First-principles data

crystal	space group	system	theory	remark	result	experimental value
orthorhombic cesium nickel oxide (Cs5NiO4)	Pbca	-	r2SCAN+U	the magnetic order is undecided	net spin moment 0.00 μB/atom	-
tetragonal intermetallic Y2Cu2In	P4/mbm	-	DFT-LDA	doubtful: it includes the strain energy of another functional's geometry	formation energy -0.44 eV per atom	-
monoclinic calcium lanthanum hafnium phosphide (CaLa2HfP4)	P2/m	-	r2SCAN meta-GGA	-	formation energy -1.55 eV per atom	-
cubic intermetallic Ca3Ir4Sn4(100) surface	I-43m	8.0 Å thick film	r2SCAN meta-GGA	-	work function 4.35 eV	-
Na2NiGaF7	Imma	-	HSE06 hybrid DFT	-	calculated direct band gap 5.91 eV	-
Sr2RhF8	C2/m	-	r2SCAN meta-GGA	-	energy above hull (E_hull) 19 meV atom⁻¹; energy of cohesion 4.57 eV per atom; ρ 4.23 g/cm3	-
tetragonal intermetallic CoNiRh2	P4/mmm	-	r2SCAN+SOC	-	magnetic anisotropy energy density 1.88 MJ/m³; magnetic anisotropy ΔE 0.29 meV per magnetic atom; μ₀H_a 4.2 T; magnetic hardness parameter 1.38; upper limit of the energy product 248 kJ/m³; total spin magnetisation (μ₀M_spin) 1.12 T	-
Cs2Cr4O13	P21/c	-	r2SCAN meta-GGA	-	average electron effective mass 48.00 m₀	-
tetragonal Ga2Se2Te	I41md	-4.5% (110) biaxial strain	r2SCAN meta-GGA	-	lowest zone-centre optic mode frequency (negative when imaginary) 46.77 1/cm	-
rhombohedral magnesium palladium fluoride (MgPdF6)	R-3	hole transport	r2SCAN+SOC	The holes are so heavy that they may hop rather than move in bands, which the calculation assumes	thermoelectric power at 300 K and a carrier density of 1e+18 cm⁻³ 784 μV/K; thermoelectric power at 300 K and a carrier density of 1e+19 cm⁻³ 586 μV/K; thermoelectric power at 300 K and a carrier density of 1e+20 cm⁻³ 388 μV/K; thermoelectric power at 300 K and a carrier density of 1e+21 cm⁻³ 194 μV/K	-
monoclinic cesium potassium indium bromide (Cs2KInBr4)	P2/m	at p = 3 GPa	DFT (PBEsol)	-	mean electronic dielectric constant ε∞ 3.609; zero-frequency electronic refractive index (directional average) 1.900	-
cubic sodium sulfide	-	-	r2SCAN meta-GGA	-	volume 23.0 Å³ per atom	volume 23.39 Å³/atom (diffraction)
monoclinic Hg3Se2Br2	C2/m	-	HSE06 hybrid DFT	-	volume 31.8 Å³ per atom	volume 28.79 Å³/atom (diffraction)
trigonal silver zinc ruthenium fluoride (AgZnRuF6)	P-31c	-	HSE06 hybrid DFT	-	magnitude of the largest Ru magnetic moment within atomic spheres 0.67 μ_B	-
rhombohedral NaBa3SbO6	R-3c	600 K	r2SCAN meta-GGA	-	intragrain lattice thermal conductivity along a for a grain size of 100 nm 1.6 W/mK; lattice thermal conductivity along the b axis within a single 100 nm grain 1.6 W/mK; single-grain lattice thermal conductivity κl (c axis, 100 nm grain) 1.9 W/mK	-
monoclinic francium sodium iodide (Fr2Na3I5)	C2/m	magnesium at the sodium position (6-fold site), site fraction 1/9	HSE06 hybrid DFT	doubtful: differences from other cells or methods may come from unequal k-meshes, smearings or other settings	maximum local spin moment 0.183 μ_B	-
orthorhombic CoC4N2H4Br2	Cmmm	-	HSE06 hybrid DFT	-	net spin moment 0.08 μB/atom	-
tetragonal cerium protactinium oxide (Ce4PaO10)	I4/m	-	r2SCAN meta-GGA	-	on-site magnetic moment m_Ce 0.26 μ_B	-
Cs2NbSBr5	I4mm	-	r2SCAN+SOC	-	valence-band spin-splitting energy 0.00 meV; spin-orbit-induced spin splitting in the conduction band 0.00 meV	-
CoRhCl6	R-3	-	DFT-LDA	-	DOS near EF (about ±0.2 eV) 1.042 states/eV per atom; spin polarisation near the Fermi level -43.98 %; maximum local spin moment 2.328 μ_B	-
Sn2VF6	C2/m	-	r2SCAN+U+rVV10	-	46 component of the elastic stiffness tensor in Voigt notation 4.2 GPa	-
rhombohedral cesium rubidium magnesium fluoride (Cs3Rb3MgF8)	R-3m	-	r2SCAN meta-GGA	-	formation energy -3.04 eV per atom	-
orthorhombic yttrium iron boride (YFeB2)	Pnma	-	r2SCAN meta-GGA	-	44 component of the elastic stiffness tensor in Voigt notation 145 GPa; 55 component of the elastic stiffness tensor in Voigt notation 110 GPa; 66 component of the elastic stiffness tensor in Voigt notation 112 GPa	-
trigonal Ir4S3OCl4	P3m1	-	r2SCAN+rVV10	-	calculated direct gap Eg,dir 1.593 eV	-
cubic silver indium titanium telluride (Ag3InTiTe4)	P-43m	-	r2SCAN+SOC	-	valence-band split-off energy 0.22 eV; valence-band spin-splitting energy 2 meV; spin-orbit-induced spin splitting in the conduction band 49 meV; k-linear conduction-band spin-splitting coefficient 0.26 eV Å	-
tetragonal intermetallic SrSc8In23	P4/mmm	-	r2SCAN meta-GGA	-	net spin moment 0.00 μB/atom	-
trigonal In4Al2PSb5	P3m1	-	PET-OMAD-S (machine-learned potential)	-	elastic stiffness coefficient c44 18.50 GPa; νH 0.303; Vickers hardness predicted by an empirical model 3.163 GPa; polycrystalline longitudinal sound velocity 3.795 km s⁻¹; transverse sound velocity vt of the polycrystalline aggregate 2.018 km s⁻¹; ΘD (elastic) 213.7 K	-
rhombohedral Ti4CrC2N3	R3m	-	DFT (PBEsol)	-	formation energy -1.28 eV per atom	-
CaSb2F8	C2/m	-	r2SCAN+rVV10	-	distance between the nearest antimony and fluorine atoms 1.97 angstrom; distance between the nearest calcium and fluorine atoms 2.24 angstrom	-
TaO(PO4)	P4/n	at 300 K	r2SCAN meta-GGA	-	κph 11 W/mK; lattice thermal conductivity κ_pure of isotopically pure material 11 W/mK; lattice thermal conductivity at a grain size of 100 nm 7.5 W/mK; lattice thermal diffusivity αL 4.9 mm²/s; CV 2.29 MJ/(m³ K); heat-capacity-weighted mean anharmonic linewidth relative to frequency (%) 1.3	-
tetragonal NH4CsI2	I41/amd	-	HSE06 hybrid DFT	-	calculated direct band gap 4.74 eV; bandgap calculated with spin–orbit coupling (SOC) 4.40 eV; calculated direct gap Eg,dir with spin-orbit coupling included 4.40 eV	-
monoclinic bismuth nickel indium sulfide (BiNiIn2S6)	P21/m	-	r2SCAN meta-GGA	The state that began with all its spins parallel has lost its moments, and lies 27 meV per spin above this order in r2SCAN+rVV10, which is far less than parallel spins do in the model. So its spins don't follow the model, and none of these values can be relied on	magnetic ordering temperature in the mean-field approximation 270 K; Curie-Weiss temperature θCW -235 K; bandwidth of the spin-wave dispersion 346 meV	-